Calculated properties

* AlBAs₂ in P4̄m2, no. 115, +1% biaxial strain in the (001) plane: PBEsol+SOC calculated smallest direct gap 0.465 eV
* (112̄0) ordered Mg₀.₅Zn₀.₅Se surface in P3m1, no. 156, 6.1 Å film: HSE06@PBE calculated smallest direct gap 3.462 eV
* Mg2SiO4 in Fd-3m: mBJ calculated smallest direct gap 7.039 eV; vs experimental value: Mg2SiO4 (forsterite, Pnma): band gap = 8.4 eV (single crystal)
* rock-salt PbTe in Fm-3m, +0.5% biaxial strain in the (001) plane: PBEsol0 calculated smallest direct gap 1.545 eV; vs experimental value: unstrained PbTe (rocksalt, Fm-3m): smallest direct gap = 0.32 eV (300 K)
* rutile GeO₂, -3.6% biaxial strain in the (001) plane: DFT (PBE) calculated smallest direct gap 1.148 eV; vs experimental value: unstrained GeO2 (rutile, P42/mnm): band gap = 4.68 eV
* α-Ga₂O₃: HSE06@PBE calculated smallest direct gap 4.610 eV; vs experimental value: smallest direct gap = 5.3 eV (α (corundum))
* ScN in Fm3̄m, no. 225, on the lattice of LuN: hybrid DFT (HSE06) calculated smallest direct gap 2.208 eV; vs experimental value: unstrained ScN (rock-salt, Fm-3m): smallest direct gap = 2.1 eV
* LiScS2 in R-3m, +2.25% uniaxial strain along [1-100]: GW (G0W0 from PBE) calculated smallest direct gap 4.072 eV
* rocksalt LiBr: DFT (PBEsol) calculated smallest direct gap 4.998 eV; vs experimental value: band gap = 7.6 eV (NaCl structure)
* marcasite-type FeSe2 in Pnnm, +1% uniaxial strain along [001]: HSEsol calculated smallest direct gap 2.098 eV
* GaAlO3 in R-3, (10-11) surface, 8.1 Å film: HSE06@PBE calculated smallest direct gap 4.393 eV; vs experimental value: GaAlO3 (alloy, R-3c): band gap = 6.45 eV (film, XPS energy-loss onset)
* alpha-SnO in P4/nmm, sheet, 5 layers: DFT (LDA) calculated smallest direct gap 1.635 eV; vs experimental value: bulk SnO (P4/nmm): smallest direct gap = 2.5 eV
* NaZnP in P4/nmm, no. 129, -1.5% uniaxial strain along [001]: DFT (r2SCAN) calculated smallest direct gap 1.218 eV
* rocksalt CaSe in Fm3̄m, no. 225, -2% biaxial strain in the (001) plane: PBE0 calculated smallest direct gap 4.583 eV; vs experimental value: unstrained CaSe (NaCl structure, Fm-3m): smallest direct gap = 4.9 eV (2 K, at X)
* Be₂C in Fm3̄m, no. 225, at 10 GPa: GW (G0W0 from PBE) calculated smallest direct gap 5.415 eV
* wurtzite AlN, +1% uniaxial strain along [11-20]: hybrid DFT (HSE06) calculated smallest direct gap 5.463 eV; vs experimental value: unstrained AlN (hexagonal, P63mc): band gap = 6.0 eV
* ScAlN2 in P4/nmm: DFT (PBEsol) calculated smallest direct gap 0.150 eV
* zincblende ZnS, -1% biaxial strain in the (001) plane: HSE06@PBE calculated smallest direct gap 3.407 eV; vs experimental value: unstrained ZnS (zincblende, F-43m): band gap = 3.68 eV (300 K)
* YGa₂AlN₄ in Pm, no. 6, -2.4% biaxial strain in the (001) plane, other dimensions held: HSE06@PBE calculated smallest direct gap 3.653 eV
* Nowotny–Juza LiCdN: B3LYP calculated smallest direct gap 0.578 eV
* (100) ordered Sn₀.₅Si₀.₅O₂ surface in P4̄2₁m, no. 113, 9.1 Å film: HSE06+D3(BJ)-ATM calculated smallest direct gap 3.614 eV
* (112̄0) ZrSiC₂ surface in P6₃mc, no. 186, 5.0 Å film: HSE06@PBE calculated smallest direct gap 0.822 eV
* KYS2 in R-3m, on the lattice of KBiS2: HSE06@PBE calculated smallest direct gap 4.211 eV
* antifluorite Li₂O: GW (G0W0 from PBE) calculated smallest direct gap 7.884 eV